First-principles data

r²SCAN predicts that Heusler Ni<sub>2</sub>ScSn has a theoretical density of 7.768 g/cc, an average nearest-neighbor distance of 2.692 Å, a cell length a of 6.217 Å and a mean distance d<sub>avg</sub> of the 8 nearest atoms from the Sc site of 2.692 Å. In experiments on Ni2ScSn (Fm-3m), a = 6.228 Å (diffraction).

r2SCAN+rVV10 predicts that Bi<sub>2</sub>GeTe<sub>4</sub> (R-3m) has a theoretical density of 7.31 g/cc and a cohesion energy of 2.93 eV/atom. In experiments on Bi2GeTe4 (R-3m), the density is 7.54 g/cm³ (hexagonal, experimental density).

r²SCAN gives Ag₂MnGaTe₄ (#31) a theoretical density of 6.30 g/cc, an energy relative to competing phases of 107 meV/atom, a cohesion energy of 2.84 eV/atom and a density of states at the Fermi energy of 0.20 per eV per atom.

r²SCAN predicts that Pb<sub>2</sub>ScOsO<sub>6</sub> (lead scandium osmium oxide) (C2/m) has a theoretical density of 9.52 g/cc, an energy relative to competing phases of 14 meV/atom and a cohesion energy of 5.37 eV/atom.

r2SCAN+rVV10 predicts that Th<sub>2</sub>VN<sub>3</sub> (thorium vanadium nitride) (Immm) has a theoretical density of 10.50 g/cc, an energy relative to competing phases of -60 meV/atom, a cohesion energy of 7.09 eV/atom and a density of states at the Fermi energy of 0.19 per eV per atom.

r²SCAN predicts that NbIrGe (niobium iridium germanide) (Pnma) has a theoretical density of 12.71 g/cc, a cohesion energy of 6.40 eV/atom and a density of states at the Fermi energy of 0.197 per eV per atom.

GGA-PBE predicts that Cs<sub>5</sub>GdS<sub>4</sub> (cesium gadolinium sulfide) (P-42c) has a theoretical density of 3.51 g/cc, an energy relative to competing phases of 59 meV/atom and a cohesion energy of 3.25 eV/atom.

r²SCAN predicts that the Sc-Pb compound Sc<sub>2</sub>Pb (P4/nmm) has a theoretical density of 6.73 g/cc, a cohesion energy of 4.14 eV/atom and a density of states at the Fermi energy of 0.509 per eV per atom.

r2SCAN+U predicts that Pb<sub>2</sub>FeVO<sub>6</sub> (lead iron vanadium oxide) (Amm2) has a theoretical density of 8.08 g/cc.

r²SCAN gives AsCu<sub>2</sub>Li<sub>4</sub>Sb (P-4m2) a theoretical density of 5.08 g/cc and a cohesion energy of 2.94 eV/atom.

GGA-PBEsol gives C<sub>2</sub>Hf<sub>2</sub>NTa (P3m1) a theoretical density of 13.78 g/cc, an average nearest-neighbor distance of 2.234 Å, a cell length a of 3.204 Å, a c lattice constant of 7.808 Å and a mean distance d<sub>avg</sub> of the 6 nearest atoms from the Ta site of 2.225 Å.

r²SCAN predicts that Lu<sub>5</sub>Os<sub>3</sub>Ir<sub>8</sub>B<sub>2</sub> (lutetium osmium iridium boride) (C2/m) (without spin polarization) has a theoretical density of 17.34 g/cc, a cohesion energy of 7.10 eV/atom and a density of states at the Fermi energy of 0.694 per eV per atom.